Computed values

Calculations on CdHgS2 (space group P4/mmm) (1 + 1 superlattice) with DFT-PBEsol yield an atomic volume of 20.1 Å³ per atom. With DFT-HSE06, we obtain for RbCuIrCl6 (space group C2) a computed direct band gap of 1.80 eV and a computed E_gap with SO coupling of 1.68 eV. Calculations on Nb5InC2 (012) (space group #71) with DFT-r2SCAN yield a surface energy γ of 2.21 J/m^2. Calculations on CoRhIr6 (space group #123) with r2SCAN + spin-orbit coupling yield a MAE per unit volume of 0.40 MJ/m³ and a MAE of 0.27 meV per magnetic atom. With DD-RSH-CAM, we obtain for P on Se's site in HfSe3 (space group P21/m) (site 2e at 0.61 0.25 0.83) a (0/-) charge transition level above the VBM of 0.55 eV and a (0/-) charge transition level below the CBM of 0.46 eV. Calculations on strontium replacing lead (SrPb) in 4BS (tetrabasic lead sulfate) (site 4e at 0.14 0.59 0.38, in the growth that favours it most) with r2SCAN with HSE06 band edges yield a formation energy with the Fermi level at midgap of 1.03 eV. Calculations on K2TeSe4 (space group #12) with r2SCAN+rVV10 yield a K 3p PDOS per atom integrated over occupied states of 6.0, a normalized first moment of the occupied K 3p projected density of states about the VBM of -13.78 eV, a Te 5s PDOS per atom integrated over occupied states of 1.9, a normalized first moment of the occupied Te 5s projected density of states about the VBM of -10.79 eV, a Te 5p PDOS per atom integrated over occupied states of 3.8 and a normalized first moment of the occupied Te 5p projected density of states about the VBM of -2.89 eV. Calculations on Sr3Ti2O5F4 (space group #139) with DFT-r2SCAN yield an E above hull of 53 meV atom⁻¹, a cohesive energy per atom of 6.03 eV atom⁻¹ and a density ρ of 4.87 g cm⁻³. With r2SCAN+rVV10, we obtain for AuTeO4 (space group Cmmm) a bare intraband plasma frequency ħω_p of 2.57 eV, a minimum Drude plasma frequency over polarization directions of 1.56 eV, a lowest plasmon energy of 1.02 eV, an onset of interband transitions of 0.98 eV, a photon-energy span of the clear window above the plasmon of 0.00 eV and an αs (opaque sample) of 76 %. Calculations on NdPd2Ge2 (space group I4/mmm) with DFT-r2SCAN yield an average Bader volume per Nd atom of 19.9 Å3, an average Bader volume per Pd atom of 19.2 Å3 and an average Bader volume per Ge atom of 18.1 Å3. Calculations on Y2ZnTe (space group Cmcm) with r2SCAN+rVV10 yield an elastic stiffness C44 of 35.5 GPa, an elastic stiffness C55 of 73.8 GPa and an elastic stiffness C66 of 33.9 GPa. With r2SCAN+rVV10, we obtain for C26H24Cl2CoN4O8 (space group #2) a conduction-band effective mass at 3° from the a axis of 3.5 mₑ and an electron effective mass m* along a direction tilted 11° from the reciprocal axis b* of 32 mₑ. Calculations on zincblende aluminum arsenide with DFT-r2SCAN yield an atomic volume of 22.9 Å³ per atom. In experiments on it, the volume is 22.67 Å³/atom (diffraction). With DFT-PBEsol, we obtain for the (010) surface of Hf3AlO (space group Cmcm) a surface energy γ of 1.67 J/m^2. Calculations on PdSnF6 (space group #148) with DFT-r2SCAN yield a net magnetization of 0.00 μ_B/atom. Calculations on Sr2CeI6 (space group #12) with r2SCAN+rVV10 yield an on-site magnetic moment m_Ce of 1.57 μB.